Pb$_2$ZnO$_2$Br$_2$ [C2/m] by r²SCAN+rVV10 => E$_{form}$ -1.3 eV per atom
K$_2$Tl$_3$GaBr$_6$ [C2/m] by r²SCAN+rVV10 => Ga–Br nearest-neighbor distance 3.13 Å, K–Br nearest-neighbor distance 3.22 Å, Tl–Br nearest-neighbor distance 3.28 Å
melt-quenched amorphous B-Si-Ti-O (cation ratio B:Si:Ti = 54:31:15) by r²SCAN+rVV10 (remark: a learned potential made the glass) => Born effective charge averaged over B atoms 2.37 e, Born effective charge averaged over O atoms -1.69 e, Born effective charge averaged over Si atoms 3.46 e, Born effective charge averaged over Ti atoms 3.98 e
MgCdP2O7 [C2] by r²SCAN shifted to the HSE06 gap => n at 589 nm along the indicatrix axis 20° from the crystallographic c axis 1.66, n (E ∥ b, λ = 589 nm) 1.69, n(589 nm) at 32° from the a axis 1.69
Ti$_2$Rh$_2$Cu$_2$InAl [P-4m2] by r²SCAN (remark: metallic, and in good metals electrons carry most of the heat) => bulk-to-shear modulus ratio 3.42, longitudinal sound velocity v$_L$ 5.37 km s⁻¹, shear-wave speed c$_s$ 2.46 km s⁻¹, Debye sound velocity v$_D$ 2.78 km s⁻¹, Debye temperature θ$_D$ 338 K, glass limit of κ$_{lat}$ 0.96 W m⁻¹ K⁻¹
Mg$_6$In$_5$Ge [P2/m] by r²SCAN => mean Bader effective charge Q$_B$ of Mg 1.45 e, mean Bader effective charge Q$_B$ of In -1.41 e, mean Bader effective charge Q$_B$ of Ge -1.68 e
rocksaline MgWN$_2$ by r²SCAN => volume 10 Å³ per atom
Ta$_2$O$_5$ (tantalum pentoxide) [Cmmm], Cmmm starting structure by GGA-PBEsol => volume 14 Å³ per atom; vs measured: Ta2O5 (Pmmm): volume = 12.73 Å³/atom (diffraction)
BaTeO$_3$ (barium tellurite) [P2$_1$/m] by r²SCAN => theoretical minimum direct band gap 3.20 eV, theoretical band gap with SOC 3.15 eV; vs measured: smallest direct gap = 3.8 eV (powder, diffuse reflectance), band gap = 3.7 eV (powder, diffuse reflectance)
LaY$_2$As$_2$ [P4/mbm] by r²SCAN+rVV10 => EFG V$_{zz}$ (La) 17.0 ×10²¹ V/m², EFG asymmetry parameter η at the La site 0.00, magnitude of e²qQ/h at the La site 84.7 MHz, max. NQR freq. (La) 18.2 MHz, EFG V$_{zz}$ (As) -3.97 ×10²¹ V/m²
melt-quenched amorphous Se-As-S-Ge (33 at.% As, 10.5 at.% S and 5 at.% Ge, balance Se) by a learned potential => mass density 3.994 g/cc, number density n 33.228 atoms/nm³, average coordination number 2.437
Ti$_2$PtP$_2$ [P6$_3$/mmc] by r²SCAN => bare plasma frequency ω$_{pl}$ 2.45 eV, Fermi-surface rms average of v$_F$ 3.05 ×10⁵ m/s, bulk resistivity × electron mean free path 28.1 ×10⁻¹⁶ Ω m², minimum unscreened plasma frequency 2.42 eV, maximum plasma energy ħω_p 2.51 eV, resistivity scaling figure of merit ρλ for the best axis 27.0 ×10⁻¹⁶ Ω m²